Calculated properties

sulvanite copper niobium sulfide (P4̄3m) | PET-OMAD-S (machine-learned potential) (remark: without LO-TO splitting) | highest-frequency Γ mode without LO–TO splitting: 422 cm⁻¹; vs experiment: highest zone-centre phonon 440 cm⁻¹ (infrared reflectivity)
gallium phosphide (R3̄m) | DFT (PBEsol) (remark: doubtful) | total (electronic + ionic) dielectric constant: 13.8; vs experiment: GaP (zincblende, F-43m): static permittivity 11.1 (298 K)
ThHf₃O₈ (P4̄2m) | r²SCAN with independent particles and HSE06's gap, at 589 nm | refractive index n (λ = 589 nm): 2.12
perovskite potassium nickel trifluoride (Pm3̄m) | r²SCAN+U, quasi-harmonic to first order | r2SCAN+U mean linear CTE at room temperature: 14.7 ppm/K | average linear CTE (300–1000 K, r2SCAN+U): 16.4 ppm/K | r2SCAN+U Grüneisen parameter γ at room temperature: 1.34 | product of volumetric thermal expansion coefficient and isothermal bulk modulus at room temperature (r2SCAN+U): 3.77 MPa/K; vs experiment: linear thermal expansion coefficient 18.1 10⁻⁶/K (cubic, single crystal, 295.6 K, from smoothed lattice parameters, X-ray lattice parameter), Grüneisen parameter 1.386 (cubic perovskite, 298 K, thermodynamic, from expansion, bulk modulus and heat capacity)
Ni5V2O8F4 (C2/m) | hybrid DFT (HSE06) | calculated E_g (direct): 3.91 eV
TiTaCu₂ (P6̄m2) | DFT (PBE) (remark: doubtful) | average v_F: 2.491 10⁵ m/s
Li₄SmTl₅ (P4/m) | DFT (r2SCAN) | volume: 22.4 Å³/atom
Nb2O5 (C2) | DFT (PBEsol) (remark: without LO-TO splitting) | highest-frequency Γ mode without LO–TO splitting: 972 cm⁻¹; vs experiment: Nb2O5 (H, P2/m): highest zone-centre phonon 995 cm⁻¹ (298 K)